DFT results

r2SCAN+rVV10 shifted to the HSE06 gap run on TlSe-type TlInS2 (I4/mcm) finished: refractive index for 589 nm light polarised normal to the c axis = 2.92, refractive index along the c axis at 589 nm = 3.03 [experiment: TlInS2 (C2/c): refractive index = 2.7 (at 700 nm, in the basal plane, 300 K, reflection and transmission)]
r2SCAN+rVV10 shifted to the HSE06 gap run on GdTlS2 (R-3m, no. 166) finished: refractive index for 589 nm light polarised normal to the c axis = 2.77, refractive index along the c axis at 589 nm = 2.83
r2SCAN shifted to the HSE06 gap run on PdZn2Tl3F9 (P-3m1, no. 164) finished: refractive index for 589 nm light polarised normal to the c axis = 1.87, refractive index along the c axis at 589 nm = 1.86
r2SCAN+rVV10 shifted to the HSE06 gap run on HfBa2Te2S2 (I4/mmm, no. 139) finished: refractive index for 589 nm light polarised normal to the c axis = 3.20, refractive index along the c axis at 589 nm = 3.29
r2SCAN+rVV10 shifted to the HSE06 gap run on AcSAt (R-3m, no. 166) finished: refractive index for 589 nm light polarised normal to the c axis = 2.31, refractive index along the c axis at 589 nm = 2.28
r2SCAN+rVV10 shifted to the HSE06 gap run on PbNdInCl6 (P-31c) finished: refractive index for 589 nm light polarised normal to the c axis = 1.99, refractive index along the c axis at 589 nm = 1.94
r2SCAN+rVV10 shifted to the HSE06 gap run on AgK4Br5 (I4, no. 79) finished: refractive index for 589 nm light polarised normal to the c axis = 1.73, refractive index along the c axis at 589 nm = 1.72
r2SCAN shifted to the HSE06 gap run on HfPbCa2O6 (P21/c, no. 14) finished: RI at 589 nm (close to the ab-plane normal) = 2.09, refractive index at 589 nm in a direction 6° from the a axis = 2.10, refractive index at 589 nm for light polarized along b = 2.11
r2SCAN+rVV10 shifted to the HSE06 gap run on YSmS2I2 (Pmm2, no. 25) finished: na(589 nm) = 2.34, refractive index at 589 nm for light polarized along b = 2.26, refractive index along the c axis at 589 nm = 2.23
r2SCAN shifted to the HSE06 gap run on LaCrPoO6 (P-31c) finished: refractive index for 589 nm light polarised normal to the c axis = 3.31, refractive index along the c axis at 589 nm = 2.16
r2SCAN+rVV10 shifted to the HSE06 gap run on C14H14F6N2O6S2 (P-1) finished: index of refraction at 17° to the b-axis for a wavelength of 589 nm = 1.51, refractive index at 589 nm at 38° to the c axis = 1.74, refractive index at 589 nm in a direction 51° from the a axis = 1.79
r2SCAN shifted to the HSE06 gap run on tetragonal Ru2Si3 (P-4c2, no. 116) finished: refractive index for 589 nm light polarised normal to the c axis = 5.32, refractive index along the c axis at 589 nm = 5.65
r2SCAN+rVV10 shifted to the HSE06 gap run on BiErK2Te4 (P2/m, no. 10) finished: RI at 589 nm (close to the ab-plane normal) = 3.00, refractive index at 589 nm in a direction 4° from the a axis = 3.63, refractive index at 589 nm for light polarized along b = 3.69
r2SCAN+rVV10 shifted to the HSE06 gap run on NbAgBr6 (R-3, no. 148) finished: refractive index for 589 nm light polarised normal to the c axis = 3.43, refractive index along the c axis at 589 nm = 4.28
r2SCAN shifted to the HSE06 gap run on RuSrF6 (P-1, no. 2) finished: index of refraction at 38° to the b-axis for a wavelength of 589 nm = 1.66, refractive index at 589 nm at 20° to the c axis = 1.70, refractive index at 589 nm in a direction 55° from the a axis = 1.73
r2SCAN+rVV10 shifted to the HSE06 gap run on Nb2S9 (P-1, no. 2) finished: refractive index at 589 nm at 36° to the c axis = 2.76, index of refraction at 45° to the b-axis for a wavelength of 589 nm = 2.99, refractive index at 589 nm in a direction 41° from the a axis = 3.65